r2SCAN run on Ti3CoB2 (Pmm2) finished: magnetic moment = 0.10 Bohr magnetons per atom
r2SCAN+rVV10 run on CsRh2Sb2 (I4/mmm) finished: magnetic moment = 0.00 Bohr magnetons per atom
r2SCAN run on rhombohedral LaYAl₂O₆ (#155) finished: magnetic moment = 0.00 Bohr magnetons per atom
r2SCAN run on tetragonal LaMnPO (#129) finished: magnetic moment = 0.00 Bohr magnetons per atom
HSE06 run on orthorhombic Li₂AuCl₃ (#21) finished: magnetic moment = 0.00 Bohr magnetons per atom
r2SCAN run on Li3(SO4)Br (P63mc) finished: magnetic moment = 0.00 Bohr magnetons per atom
r2SCAN run on monoclinic EuSeO₃ (#11) (remark: the magnetic order is undecided) finished: magnetic moment = 1.40 Bohr magnetons per atom
r2SCAN+rVV10 run on hexagonal B₂Se₃Cl₃ (#175) finished: magnetic moment = 0.00 Bohr magnetons per atom
r2SCAN run on cubic KBa₄B₃N₆ (#229) finished: magnetic moment = 0.00 Bohr magnetons per atom
r2SCAN+rVV10 run on tetragonal CrVWO₆ (#102) finished: magnetic moment = 0.00 Bohr magnetons per atom
r2SCAN run on hexagonal Nb₂BAs (#194) finished: magnetic moment = 0.00 Bohr magnetons per atom
r2SCAN run on rhombohedral Cu₂NiCo₃S₈ (#160) finished: magnetic moment = 0.00 Bohr magnetons per atom
r2SCAN+rVV10 run on Cs2Sn2S5 (P-43m) finished: magnetic moment = 0.00 Bohr magnetons per atom
r2SCAN run on YbRhAs (P-62m) finished: magnetic moment = 0.00 Bohr magnetons per atom
r2SCAN+rVV10 run on Ti2NbIn (P42/mmc) finished: magnetic moment = 0.00 Bohr magnetons per atom
r2SCAN run on tetragonal KCaP (#129) finished: magnetic moment = 0.00 Bohr magnetons per atom
r2SCAN run on hexagonal ReOs₃B (#186) finished: magnetic moment = 0.00 Bohr magnetons per atom
PBEsol run on hexagonal VNb₂C (#194) (remark: not the ground state) finished: magnetic moment = 0.36 Bohr magnetons per atom
r2SCAN+rVV10 run on cubic Cs₂GeCl₆ (#225) finished: magnetic moment = 0.00 Bohr magnetons per atom
r2SCAN+rVV10 run on MgCr2O4 (Fd-3m) finished: magnetic moment = 0.00 Bohr magnetons per atom
r2SCAN run on cubic Co₂MnAl (#225) finished: magnetic moment = 1.03 Bohr magnetons per atom [observed: saturation moment per atom = 1.002 μB (polycrystal, 4.2 K, magnetisation at 70 kOe)]
HSE06 run on tetragonal KBrF₄ (#140) finished: magnetic moment = 0.00 Bohr magnetons per atom
r2SCAN run on MoTcS2Br2 (Imm2) finished: magnetic moment = 0.00 Bohr magnetons per atom
PBE run on rhombohedral Mn₃(BO₃)₄ (#155) finished: magnetic moment = 0.00 Bohr magnetons per atom